DFT results

Compound, Symmetry, System, Method, Remark, Result, expt.
monoclinic Co1 Mn1 O6 Se1, C2/c, -, DFT-HSE06, -, calculated Eg (direct) 1.71 eV, -
melilite-type Sr₂MnGe₂OS₆, -, -, DFT-HSE06, -, calculated Eg (direct) 3.46 eV; calculated band gap with SOC 3.46 eV, band gap = 3.51 eV (tetragonal)
NaGe3P3, Pmc21, on the r2SCAN structure, QSGW, -, calculated Eg (direct) 2.53 eV, -
orthorhombic O7 V1 Y3, C222₁, -, DFT-HSE06, -, calculated Eg (direct) 3.03 eV; calculated band gap with SOC 2.93 eV, -
monoclinic Hg3 S2 Te1, Cc, -, DFT-HSE06, -, calculated Eg (direct) 0.12 eV, -
rhombohedral K1 O12 P3 Sn4, R3c, -, DFT-HSE06, -, calculated Eg (direct) 4.80 eV; calculated band gap with SOC 4.75 eV; calculated lowest direct bandgap including spin-orbit interaction 4.75 eV, -
C12H17ClN3O6, Fdd2, -, DFT-HSE06, -, calculated Eg (direct) 2.14 eV, -
Bi12RuO20, I23, -, DFT-HSE06, -, calculated Eg (direct) 2.08 eV; calculated band gap with SOC 1.76 eV, -
Bi2Ga4O9, Pbam, -, DFT-HSE06, -, calculated Eg (direct) 4.28 eV; calculated band gap with SOC 4.07 eV, band gap = 2.75 eV (powder)
rhombohedral Te2 W1, R3m, -, DFT-HSE06, -, calculated Eg (direct) 1.46 eV; calculated band gap with SOC 0.96 eV; calculated lowest direct bandgap including spin-orbit interaction 1.06 eV, "Te2 W1 (6-layer polytype, Pmn21): band gap = 0.03 eV (film, doped, 2 layers, 10 K, ARPES)"
cubic Ba1 Bi1 Na1 O6 Zr1, F-43m, -, DFT-HSE06, -, calculated Eg (direct) 3.05 eV; calculated band gap with SOC 3.07 eV; calculated lowest direct bandgap including spin-orbit interaction 3.10 eV, -
monoclinic Ag6 Cu1 F8, C2/m, -, DFT-HSE06, -, calculated Eg (direct) 2.13 eV, -
trigonal Cl6 Cs1 Mg1 Pb1, P312, -, DFT-HSE06, -, calculated Eg (direct) 0.92 eV; calculated band gap with SOC 0.76 eV, -
triclinic F12 Pd1 Sb2, P-1, -, r2SCAN+rVV10, -, calculated Eg (direct) 0.91 eV; calculated band gap with SOC 0.86 eV, -
MgSiSe3, P21/c, -, DFT-HSE06, -, calculated Eg (direct) 2.93 eV; calculated band gap with SOC 2.77 eV, -
monoclinic I1 Rh1 Te1, P2₁/m, -, DFT-HSE06, -, calculated Eg (direct) 1.39 eV; calculated band gap with SOC 0.92 eV; calculated lowest direct bandgap including spin-orbit interaction 1.26 eV, -
monoclinic Rb3 S6 Sm1 Y2, C2/m, -, DFT-HSE06, 4f levels left out, calculated Eg (direct) 3.58 eV, -
monoclinic Br9 Rb2 Ta3, C2/m, -, DFT-HSE06, -, calculated Eg (direct) 1.86 eV; calculated band gap with SOC 1.75 eV, -
trigonal Br9 Mg2 Rb3 Sn1, P-3m1, -, DFT-HSE06, -, calculated Eg (direct) 3.71 eV; calculated band gap with SOC 3.04 eV; calculated lowest direct bandgap including spin-orbit interaction 3.65 eV, -
monoclinic O5 Sr1 Ti2, C2, -, DFT-r2SCAN, -, calculated Eg (direct) 3.05 eV, -
CaMgGe, P4/nmm, -, DFT-r2SCAN, -, calculated Eg (direct) 0.39 eV, -
cubic Cu4 Hf1 Te4, P-43m, -, DFT-HSE06, -, calculated Eg (direct) 2.33 eV; calculated band gap with SOC 2.05 eV, -
orthorhombic Br3 Cl1 Zr2, Pmn2₁, -, DFT-HSE06, -, calculated Eg (direct) 1.03 eV; calculated band gap with SOC 1.01 eV, -
RbAuI3, C2/m, on the r2SCAN+rVV10 structure, CAM-B3LYP, -, calculated Eg (direct) 2.98 eV, -